Calculated properties

| compound | space group | case | functional | remark | result | experiment |
|---|---|---|---|---|---|---|
| KCs3Se2 | P-4m2, no. 115 | - | vdW-DF | - | theoretical smallest direct gap 1.745 eV | - |
| Mg5ZnSe4Te2 | P3m1, no. 156 | - | HSE | - | theoretical smallest direct gap 1.770 eV; hole mass (harmonic mean over directions) 0.509 m_e | - |
| antifluorite K2Te | - | uniaxial strain ε = +3% along [001] | MN12-SX | - | theoretical smallest direct gap 2.207 eV | - |
| NaC2S2 | C2/m, no. 12 | - | GW (G0W0 from PBEsol) | - | theoretical smallest direct gap 2.783 eV | - |
| RhSrBaH5 | Imm2, no. 44 | uniaxial strain ε = +1.2% along [100] | HSE | doubtful: the k-points may have missed a band edge, or a crossing of bands | theoretical smallest direct gap 1.303 eV | - |
| GaAl3N2P2 | P3m1 | (11-20) surface, 5.2 Å film | HSE | - | theoretical smallest direct gap 2.324 eV | - |
| zincblende MgSe | - | - | PBEsol+D3(BJ) | - | theoretical smallest direct gap 2.665 eV | band gap = 4.05 eV (zinc blende, 300 K) |
| Föppl-structure LiO | - | biaxial ε∥ = -1.5%, (10-10) plane | HSE | - | theoretical smallest direct gap 4.733 eV; energy relative to the unstrained cell 2.458 meV/atom; mean in-plane stress, positive in tension -2.880 GPa | unstrained LiO (P63/mmc): optical gap = 3.0 eV (powder, 295 K, UV/Vis diffuse reflectance) |
| Zn2Mg5O7 | I4/mmm, no. 139 | pressure: 5 GPa | HSE | - | theoretical smallest direct gap 5.535 eV | - |
| Al3NP2 | P-4m2, no. 115 | uniaxial strain ε = +3% along [001] | r²SCANh | - | theoretical smallest direct gap 1.061 eV; energy relative to the unstrained cell 4.304 meV/atom; uniaxial stress, positive in tension 2.993 GPa | - |
| AgRb2Fr3SbP | R3m, no. 160 | keeping the Fr3K2AgSbP lattice | r²SCAN | - | theoretical smallest direct gap 1.569 eV | - |
| Au2TlKTe2 | P-3m1, no. 164 | (11-20)-oriented surface, 4.7-Å-thick slab | HSE | - | theoretical smallest direct gap 1.012 eV | - |
| GeSi3 | P-4m2, no. 115 | pressure: 1.5 GPa | GW (G0W0 from PBE) | - | theoretical smallest direct gap 1.085 eV | - |
| PdBaO3 | P6_322, no. 182 | keeping the CaPdO3 lattice | DD-PBE0 | - | theoretical smallest direct gap 3.519 eV | - |
| MoWS4 | Pc, no. 7 | 2D sheet, 1-layer slab | GW (G0W0 from PBEsol) | - | theoretical smallest direct gap 2.772 eV | bulk Mo0.5W0.5S2 (alloy, 2H, P63/mmc): smallest direct gap = 1.94 eV (80 K, reflectance spectroscopy) |
| ferruccite (NaBF4) | Cmcm, no. 63 | - | LDA | - | theoretical smallest direct gap 7.826 eV | - |